{"compound": "hcp Zn", "space_group": "P6_3/mmc, No. 194", "method": "r²SCAN", "vibrational entropy (50 K) [J/(mol K)]": 5.7, "vibrational entropy (100 K) [J/(mol K)]": 16.2, "vibrational entropy (200 K) [J/(mol K)]": 31.0, "vibrational entropy (298 K) [J/(mol K)]": 40.4, "vibrational entropy (600 K) [J/(mol K)]": 57.6, "vibrational entropy (1000 K) [J/(mol K)]": 70.2, "expt.": "standard entropy = 41.6 J/(mol K) (298.15 K, evaluated compilation)"}
{"compound": "InSbS3", "space_group": "Pnma", "method": "r2SCAN+rVV10", "vibrational entropy (50 K) [J/(mol K)]": 24.5, "vibrational entropy (100 K) [J/(mol K)]": 61.0, "vibrational entropy (200 K) [J/(mol K)]": 124.0, "vibrational entropy (298 K) [J/(mol K)]": 168.0, "vibrational entropy (600 K) [J/(mol K)]": 252.0, "vibrational entropy (1000 K) [J/(mol K)]": 314.5}
{"compound": "BaMg3TiN4", "space_group": "Cm, No. 8", "method": "r²SCAN", "vibrational entropy (50 K) [J/(mol K)]": 9.9, "vibrational entropy (100 K) [J/(mol K)]": 36.9, "vibrational entropy (200 K) [J/(mol K)]": 103.5, "vibrational entropy (298 K) [J/(mol K)]": 163.8, "vibrational entropy (600 K) [J/(mol K)]": 298.8, "vibrational entropy (1000 K) [J/(mol K)]": 407.7}
{"compound": "RbAgO", "space_group": "I4/mmm, No. 139", "method": "r²SCAN", "vibrational entropy (50 K) [J/(mol K)]": 20.7, "vibrational entropy (100 K) [J/(mol K)]": 48.9, "vibrational entropy (200 K) [J/(mol K)]": 87.0, "vibrational entropy (298 K) [J/(mol K)]": 112.8, "vibrational entropy (600 K) [J/(mol K)]": 162.3, "vibrational entropy (1000 K) [J/(mol K)]": 199.8}
{"compound": "CdBeTe2", "space_group": "Cm, No. 8", "method": "r2SCAN+rVV10", "vibrational entropy (50 K) [J/(mol K)]": 26.8, "vibrational entropy (100 K) [J/(mol K)]": 62.4, "vibrational entropy (200 K) [J/(mol K)]": 113.2, "vibrational entropy (298 K) [J/(mol K)]": 148.4, "vibrational entropy (600 K) [J/(mol K)]": 214.4, "vibrational entropy (1000 K) [J/(mol K)]": 264.8}
{"compound": "BaMnSiSe4", "space_group": "P2_1/m, No. 11", "method": "r2SCAN+rVV10", "vibrational entropy (50 K) [J/(mol K)]": 46.9, "vibrational entropy (100 K) [J/(mol K)]": 114.8, "vibrational entropy (200 K) [J/(mol K)]": 210.7, "vibrational entropy (298 K) [J/(mol K)]": 273.7, "vibrational entropy (600 K) [J/(mol K)]": 391.3, "vibrational entropy (1000 K) [J/(mol K)]": 479.5}
{"compound": "CaMg2", "space_group": "P63/mmc", "method": "r²SCAN", "vibrational entropy (50 K) [J/(mol K)]": 7.5, "vibrational entropy (100 K) [J/(mol K)]": 31.5, "vibrational entropy (200 K) [J/(mol K)]": 72.6, "vibrational entropy (298 K) [J/(mol K)]": 100.2, "vibrational entropy (600 K) [J/(mol K)]": 151.2, "vibrational entropy (1000 K) [J/(mol K)]": 189.0, "expt.": "standard entropy = 104.27 J/(mol K) (γ, 298 K)"}
{"compound": "BeCdSi2As4", "space_group": "I-4", "method": "r²SCAN", "vibrational entropy (50 K) [J/(mol K)]": 23.2, "vibrational entropy (100 K) [J/(mol K)]": 70.4, "vibrational entropy (200 K) [J/(mol K)]": 156.8, "vibrational entropy (298 K) [J/(mol K)]": 221.6, "vibrational entropy (600 K) [J/(mol K)]": 351.2, "vibrational entropy (1000 K) [J/(mol K)]": 451.2}